Calculated properties

DFT-HSE06 predicts that La2Ni3Ge [P-6m2] (+0.5% biaxial strain in the (0001) plane) (remark: without LO-TO splitting) has a maximum zone-center phonon frequency (no LO-TO splitting) of 224 cm^-1.
PET-OMAD-S (machine-learned potential) gives Y2AlSi2 [Immm] ((001) biaxial strain, ε∥ = +1%, ε⊥ = 0) (remark: without LO-TO splitting) a maximum zone-center phonon frequency (no LO-TO splitting) of 373 cm^-1.
r2SCAN+rVV10 predicts that Ca3LaAs3 [P213] (remark: without LO-TO splitting) has a maximum zone-center phonon frequency (no LO-TO splitting) of 222 cm^-1.
DFT-r2SCAN gives CuAl2-type Ta2Ni (+3% equibiaxial strain in (001)) (remark: without LO-TO splitting) a maximum zone-center phonon frequency (no LO-TO splitting) of 360 cm^-1.
DFT-PBEsol predicts that ordered HgS0.5Se0.5 [I41/amd] (at a pressure of 2 GPa) (remark: without LO-TO splitting) has a maximum zone-center phonon frequency (no LO-TO splitting) of 238 cm^-1.
rev-vdW-DF2 predicts that arsenic triselenide [P-3m1] (at a pressure of 4 GPa) (remark: without LO-TO splitting) has a maximum zone-center phonon frequency (no LO-TO splitting) of 260 cm^-1.
MACE-MPA-0 (machine-learned potential) predicts that ordered ZnTe0.2Se0.8 [Immm] (remark: without LO-TO splitting) has a maximum zone-center phonon frequency (no LO-TO splitting) of 170 cm^-1.
DFT-r2SCAN predicts that pyrochlore Y2Ti2O7 [Fd-3m] (remark: without LO-TO splitting) has a maximum zone-center phonon frequency (no LO-TO splitting) of 785 cm^-1.
DFT-r2SCAN predicts that La2Pt3Si [Pmm2] (remark: without LO-TO splitting) has a maximum zone-center phonon frequency (no LO-TO splitting) of 356 cm^-1.
When FeSi (P213) is measured, the highest zone-centre phonon is 454 cm⁻¹ (cubic B20, single crystal, 4 K, far-infrared reflectivity). r2SCAN-L predicts that epsilon-iron monosilicide [P213] (remark: without LO-TO splitting) has a maximum zone-center phonon frequency (no LO-TO splitting) of 475 cm^-1.
DFT-r2SCAN predicts that strontium tantalum oxynitride [Ima2] (remark: has imaginary modes; without LO-TO splitting) has a maximum zone-center phonon frequency (no LO-TO splitting) of 984 cm^-1.
DFT-PBEsol predicts that orthorhombic tin monosulfide [Pnma] (+1% equibiaxial strain in (100)) (remark: doubtful: it relaxed to a cell whose proportions differ from the given one's by over 8%; without LO-TO splitting) has a maximum zone-center phonon frequency (no LO-TO splitting) of 278 cm^-1.